With B3PW91, we obtain for tetragonal Cu4HfTe4 (I-42m, no. 121) a calculated band gap of 2.6 eV.
Calculations on rhombohedral Mn2O3 (R-3, no. 148) with HSE06 yield a calculated band gap of 1.4 eV. When Mn2O3 (ζ, perovskite, P-1) is measured, the band gap is 0.45 eV (direct).
With HSE06, we obtain for LiAuI6 (P-1) a calculated band gap of 1.4 eV.
Calculations on trigonal Pb5CdS3Te3 (P3m1, no. 156) with HSE06 yield a calculated band gap of 0.7 eV.
Calculations on monoclinic LiTl2VCl6 (C2/m, no. 12) with HSE06 yield a calculated band gap of 2.8 eV.
Calculations on monoclinic Sr7Au5 (C2/m, no. 12) with r²SCAN yield a calculated band gap of 0.0 eV.
Calculations on LaPt2Al (R-3m) with HSE12s yield a calculated band gap of 0.0 eV.
With MN15-L, we obtain for monoclinic C4H8N2O4 (C2/m, no. 12) (at a pressure of 4 GPa) a calculated band gap of 3.5 eV.
With HSE06, we obtain for MgTa4O11 (C2) a calculated band gap of 4.2 eV.
With PBEsol, we obtain for triclinic ordered MgSn0.5Ge0.5As0.5P1.5 (P1, no. 1) a calculated band gap of 1.3 eV.
Calculations on NaGe3P3 (Pmc21) with HSE06 yield a calculated band gap of 1.8 eV. As measured, it has an optical gap of 2.06 eV (at an unstated temperature, by diffuse reflectance).
With HSE06, we obtain for tetragonal YPt3P (P4mm, no. 99) a calculated band gap of 0.0 eV.
Calculations on K2CdNiF6 (Fm-3m) with HSE06 yield a calculated band gap of 5.3 eV.
Calculations on orthorhombic BaTi4O9 (Pmmn, no. 59) with HSE06 yield a calculated band gap of 4.4 eV. In the lab, it shows a band gap of 3.7 eV.
Calculations on tetragonal Zn9Se8Cl2 (P-4m2, no. 115) with HSE06 yield a calculated band gap of 2.6 eV.
With r²SCAN+rVV10, we obtain for Cs3PbBi2 (Ibam) a calculated band gap of 0.0 eV.